DFT results

BaLa2MnN4 (Cmcm) by r2SCAN meta-GGA => formation energy per atom -1.13 eV per atom
BaCa2(CO3)2F2 (Cmcm) by r²SCAN+rVV10 => formation energy per atom -2.91 eV per atom
SrMgSb (I4/mmm, tetragonal) by DFT (PBEsol) => formation energy per atom -0.76 eV per atom
CsKIrF6 (P312, trigonal) by r2SCAN meta-GGA => formation energy per atom -2.38 eV per atom
In6PAs5 (C222, orthorhombic) by PET-MAD-S 1.6 (machine-learned potential) => formation energy per atom -0.38 eV per atom
HgNO2 (P2_1/c, monoclinic) by r²SCAN+D4 => formation energy per atom -0.22 eV per atom
Rb2AuVS4 (Fddd, orthorhombic) by r²SCAN+rVV10 => formation energy per atom -1.06 eV per atom
CrCo3S6 (R-3, rhombohedral) by N12 (remark: doubtful: it includes the strain energy of another functional's geometry) => formation energy per atom -0.47 eV per atom
Sr2Ag4InBi3 (P-4m2) by r²SCAN+rVV10 => formation energy per atom -0.38 eV per atom
rhombohedral KIO3 (R3m) by HSE06, corrected for spin-orbit coupling => formation energy per atom -0.84 eV per atom; vs measured: KIO3 (P1): formation enthalpy -508.2 kJ/mol, or -1.053 eV/atom (298 K)
Ba3Nb2O2(PO4)4 (P-1, triclinic) by r²SCAN+rVV10 => formation energy per atom -2.96 eV per atom
Ba2Sr6Mg (Immm, orthorhombic) by r2SCAN meta-GGA => formation energy per atom 0.06 eV per atom
D022 NbAl3 (I4/mmm) by LAK => formation energy per atom -0.51 eV per atom
PbMgSeTe (P4mm, tetragonal) by rSCAN (remark: doubtful: it includes the strain energy of another functional's geometry) => formation energy per atom -0.77 eV per atom
WNi3P4 (P2_1/c, monoclinic) by r²SCAN+rVV10 => formation energy per atom -0.47 eV per atom
CaCo5Ge3 (Cmcm, orthorhombic) by r2SCAN meta-GGA => formation energy per atom -0.18 eV per atom
BaCuAs (I41md) by r²SCAN+rVV10 => formation energy per atom -0.87 eV per atom
Y3ZrO (Pm-3m) by LAK => formation energy per atom -1.12 eV per atom
Y4MgAu5 (P4/mmm, tetragonal) by r2SCAN meta-GGA => formation energy per atom -0.85 eV per atom
rock-salt PbSe (Fm-3m) by HSEsol => formation energy per atom -0.60 eV per atom; vs measured: formation enthalpy -99.2 kJ/mol, or -0.514 eV per atom (by oxide-melt solution calorimetry)
Na2S (Pnma, orthorhombic) by r²SCAN+D3(BJ)-ATM => formation energy per atom -1.31 eV per atom; vs measured: Na2S (Fm-3m): formation enthalpy -365 kJ/mol (298 K, thermochemical tables)
Sr2Bi2O5 (Pnma, orthorhombic) by revPBE+D3 => formation energy per atom -1.98 eV per atom
Mg2Ag5In2 (Amm2, orthorhombic) by r2SCAN meta-GGA => formation energy per atom -0.09 eV per atom
BaMg2O3 (Immm, orthorhombic) by HSE06 hybrid DFT => formation energy per atom -2.67 eV per atom
CrB-type ScSi (Cmcm, orthorhombic) by PET-MAD (a learned potential that was trained on r²SCAN), at its own relaxed structure and not DFT's => formation energy per atom -0.87 eV per atom
ScTiIr2 (P4/mmm, tetragonal) by r2SCAN meta-GGA => formation energy per atom -1.03 eV per atom
MnBe2B2 (C2/m, monoclinic) by r2SCAN meta-GGA => formation energy per atom 0.00 eV per atom
Mg3Sn3Zn2O8 (P4mm) by MACE-MPA-0 (machine-learned potential) => formation energy per atom -1.76 eV per atom
SrSbF5 (P2_1/c, monoclinic) by r2SCAN meta-GGA => formation energy per atom -3.21 eV per atom
Nb3C2 (P-3m1, trigonal) by PET-MAD-S 1.6 (machine-learned potential) => formation energy per atom -0.64 eV per atom
CaRhGa5 (P4/mmm) by r2SCAN meta-GGA => formation energy per atom -0.48 eV per atom
WVS4 (Pmma, orthorhombic) by PET-MAD-S 1.6 (machine-learned potential) (remark: doubtful: it includes the strain energy of another functional's geometry) => formation energy per atom -0.99 eV per atom